First-principles data

| Formula | Symmetry | Case | lab value | Theory | Remark | Result |
|---|---|---|---|---|---|---|
| lutetium disilicate | C2/m, #12 | point defect V_O, site 2c at 0 0 0.5, in the growth that favours it most | - | r2SCAN with HSE06 band edges | further charges may be stable | formation energy E_f of the defect with charge +2 for a Fermi level at the top of the valence band -6.50 eV; formation energy E_f of the defect with charge +1 for a Fermi level at the top of the valence band -1.66 eV; formation energy E_f of the defect with charge 0 for a Fermi level at the top of the valence band 1.24 eV |
| V3CP | Cmcm, #63 | - | - | r²SCAN | - | plasma frequency 3.65 eV; √⟨v_F²⟩ 2.82 ×10⁵ m/s; electrical resistivity times electron MFP 11.8 ×10⁻¹⁶ Ω m²; minimum unscreened plasma frequency 2.79 eV; highest plasma frequency ωp in any direction 4.47 eV; ρ0λ along the best axis 8.96 ×10⁻¹⁶ Ω m² |
| lanthanum orthoniobate | Cmc21, #36 | - | LaNbO4 (C2/c): bulk modulus 111 GPa (high-pressure study to 3.3 GPa) | r²SCAN | - | bulk modulus under hydrostatic loading 120 GPa |
| Sr3PdSn3Bi2 | - | (10-10)-oriented film, about 14 Å thick (on the ordered crystal's own axes) | - | r²SCAN | doubtful | workfunction 2.93 eV |
| YNp2O6 | P-1, #2 | - | - | r2SCAN+U | - | mean Bader basin volume V_Bader of Y 12.2 Å3; mean Bader basin volume V_Bader of Np 14.9 Å3; mean Bader basin volume V_Bader of O 12.5 Å3 |
| Fe5Si3 | I4/mcm, #140 | double counting: fixed, bands: pbesol, kelvin: 300 | Fe5Si3 (P63/mcm): band gap 0 eV (metallic, no gap) | PBEsol+DMFT at 300 K with a fixed double counting, paramagnetic | - | PM-state E_gap (DMFT) 0.0 eV; ratio of the DMFT effective mass to the band mass 2.88; Sommerfeld coefficient γ per formula unit from DMFT 97.7 mJ/(mol K²); largest PM-state long-lived site magnetic moment along one axis calculated with DMFT 0.95 μ_B; maximum DMFT instantaneous local moment √⟨m_z²⟩ 1.98 μ_B |
| Ge4Se9 | Pca21, #29 | point defect Br_Se, site 4a at 0.15 0.34 0.48 | - | r2SCAN+rVV10 with HSE06 band edges | - | (+/0) defect level above the top of the valence band 1.26 eV; (+/0) defect level below the bottom of the conduction band 1.02 eV; (0/−) defect level above the top of the valence band 1.26 eV; (0/−) defect level below the bottom of the conduction band 1.01 eV |
| NaLiHgSe2 | C2/m, #12 | - | - | r2SCAN+rVV10 | - | mean Bader basin volume V_Bader of Na 10.2 Å3; mean Bader basin volume V_Bader of Li 3.8 Å3; mean Bader basin volume V_Bader of Hg 29.1 Å3; mean Bader basin volume V_Bader of Se 39.1 Å3 |